Computed values

crystal  space group  case  measured  method  remark  result
orthorhombic In4As2Se3  No. 44  -  -  r2SCAN+rVV10  -  atomic volume 29 A^3/atom
diamond-cubic Ge  No. 227  (110) surface plane, 10.2 Å film, hydrogen-capped  -  DFT-PBE  -  film thickness t between the outermost non-hydrogen atom centers 8.041 Å; minimum pair distance r_min (H atoms omitted) 2.470 Å
NaTl-type LiGa  -  -  -  vdW-DF2  -  lowest optical phonon frequency at Γ (imaginary shown as negative) 147.6 cm^-1
orthorhombic Cs2HfTe3  No. 63  no spin  -  DFT-PBE  -  mass density 4.91 g/cc; cohesive energy 3.55 eV/atom
cubic TaWCu2  No. 225  -  -  DFT-PBEsol  -  atomic volume 14 A^3/atom
LaYF6  P-6  -  -  an estimate of Ce³⁺'s light (PBEsol ΔSCF and a learned potential's force constants, scaled to measurement)  -  predicted energy of the 5d–4f luminescence of Ce³⁺ 4.83 eV
RhMoCl6  P2/c  -  -  r2SCAN+rVV10  -  mass density 3.78 g/cc; signed distance to the hull of all other phases (positive above) 4 meV per atom; cohesive energy 3.56 eV/atom
orthorhombic MgBe2H6  No. 21  -  -  hybrid DFT (HSE06)  -  computed E_g (direct) 5.88 eV; mass density 0.90 g/cc
cubic RbKCl2  No. 225  -  -  the Bethe-Salpeter equation (on r2SCAN's bands)  -  lowest singlet exciton binding energy from the Bethe–Salpeter equation 0.867 eV; splitting between the lowest singlet and the lowest bright exciton 0.000 meV; E(first non-dark singlet) − E(S_1) 0.000 meV; first bright exciton's total oscillator strength 11.34 per nm³; oscillator strength of the first bright exciton along its strongest polarization direction 11.3 per nm³; ΔE_ST 163.3 meV
hcp Ca  No. 194  started as Cmcm  Ca (Fm-3m): resistivity = 3.43 μΩ cm (293 K)  DFT (r2SCAN)  -  bulk resistivity at room temperature 8 μΩ cm
cubic AgLa  No. 221  -  bulk modulus = 48.9 GPa (270 K, from measured elastic constants)  DFT (r2SCAN)  -  B_0 55 GPa
zinc-blende ZnSe  -  +2% uniaxial strain along [111]  unstrained ZnSe (F-43m): volume = 22.55 Å³/atom (diffraction)  DFT (r2SCAN)  -  atomic volume 23 A^3/atom
quartz (SiO2)  No. 152  -  volume = 12.57 Å³/atom (diffraction)  BKS (force field)  -  atomic volume 13 A^3/atom
B1 MgS  -  +4.5% shear strain between [110] and [001]  -  DFT-PBEsol  -  avg. NN distance r_NN 2.591 Å; minimum first-shell distance around Mg 2.591 Å; longest Mg bond length in the first coordination shell 2.591 Å
cubic LiPt  No. 227  -  -  DFT (r2SCAN)  -  net spin moment 0.0 Bohr magnetons per atom
AuCu3-type YTl3  -  -  volume = 25.63 Å³/atom (diffraction)  DFT (r2SCAN)  -  atomic volume 26 A^3/atom
β-Bi2Ti4O11  -  -  -  DFT (r2SCAN)  -  mean discharge potential against lithium with a lower cut-off of 1.5 V 2.43 V; lithium storage capacity with a lower cutoff voltage of 1.5 V 222 mAh/g; ΔV/V_0 after Li uptake to a lower cutoff of 1.5 V 29 %
cubic ZrPd2Cd  No. 225  -  -  DFT (r2SCAN)  -  mass density 9.83 g/cc; cohesive energy 4.36 eV/atom; DOS at E_F 0.61 per eV per atom
tetragonal La3Ta2P2N4  No. 139  -  -  DFT (r2SCAN)  -  computed bandgap energy 0.0 eV
hexagonal VN  No. 187  on the lattice of TaN  -  DFT-PBEsol  doubtful  average DOS within approximately ±0.2 eV of the Fermi level 0.184 states/eV per atom
W  Im-3m  -  volume = 15.85 Å³/atom (diffraction)  DFT-PBEsol  -  atomic volume 16 A^3/atom
trigonal ReTiS2Se2  No. 156  at 1.5 GPa  -  rVV10  -  computed bandgap energy 0.0 eV
tetragonal Mn6ZnGeC2  No. 123  -  -  DFT (LDA)  -  lowest optical phonon frequency at Γ (imaginary shown as negative) 120.8 cm^-1
monoclinic Rb2Cd3InAs4  No. 8  -  -  r2SCAN+rVV10  -  mass density 5.36 g/cc; signed distance to the hull of all other phases (positive above) 24 meV per atom; cohesive energy 2.47 eV/atom; DOS at E_F 0.30 per eV per atom
trigonal LiZnNb3O9  No. 158  -  -  DFT (r2SCAN)  -  atomic volume 12 A^3/atom
monoclinic LiMgCd3P3  No. 8  -  -  DFT (r2SCAN)  -  net spin moment 0.0 Bohr magnetons per atom
tetragonal LiBaPO4  No. 82  -  -  DFT (r2SCAN)  -  B_0 69 GPa
CuScO2 with Mg impurities at 10^17.5 cm⁻³, obtained under growth conditions of T = 475 °C, anion share 0.55 and Cu share 1  -  -  -  HSE06 defect energies in mass-action equilibrium  -  chemical-potential supersaturation -0.184 eV
hexagonal Pb2BiCl  No. 194  -  -  r2SCAN+rVV10  -  net spin moment 0.0 Bohr magnetons per atom
hcp Re  No. 194  -  volume = 14.71 Å³/atom (diffraction)  DFT-PBEsol  -  atomic volume 15 A^3/atom
B1 SrS  -  -  formation enthalpy = -472.4 kJ/mol (298 K)  DFT-PBEsol  -  formation energy from the elements -2.2 eV/atom
cubic GeTe  No. 225  -  GeTe (R3m): shear modulus = 23.4 GPa (ultrasonic pulse-echo time of flight), Poisson's ratio = 0.27 (resonant ultrasound spectroscopy at room temperature); GeTe (rhombohedral, R3m): Young's modulus = 58.5 GPa (ceramic, 300 K, derived from ultrasonic sound velocities)  DFT (LDA)  -  Hill-averaged shear modulus G_H 47.56 GPa; VRH-averaged elastic modulus E 113.0 GPa; elastic constant C11 185.5 GPa; elastic constant C12 -2.14 GPa; elastic constant C44 29.07 GPa; Poisson's ratio from the Hill-averaged bulk and shear moduli 0.188